Measured properties

[measured] NdV2IO9 (Pbcm, 52 atoms per cell, 100 K, diffraction): unit cell volume = 727.8 Å³, or 14.00 Å³ per atom
[measured] USi2Ru2 (I4/mmm, Z = 2, diffraction): unit cell volume = 163 Å³, or 16.30 Å³ per atom
[measured] Te2P2O9 (Cc, 52 atoms per cell, 298 K, diffraction): unit cell volume = 686.7 Å³, or 13.21 Å³ per atom
[measured] C4H2NO (P21/c, 32 atoms per cell, 173 K, diffraction): unit cell volume = 326.8 Å³, or 10.21 Å³ per atom
[measured] TiO2 (Pbca, 24 atoms per cell, diffraction): unit cell volume = 257.4 Å³, or 10.73 Å³ per atom
[measured] FeSb2S4 (Pnma, 28 atoms per cell, diffraction): unit cell volume = 606.2 Å³, or 21.65 Å³ per atom
[measured] Ca3Cr2Si3O12 (uvarovite, Ia-3d, Z = 8, synthetic end member): unit cell volume = 1726 Å³, or 10.79 Å³ per atom
[measured] YbB12 (cubic dodecaboride, NaCl-type arrangement of Yb and B12, Fm-3m, 52 atoms per cell, powder, 300 K, x-ray diffraction): unit cell volume = 416.6 Å³, or 8.01 Å³ per atom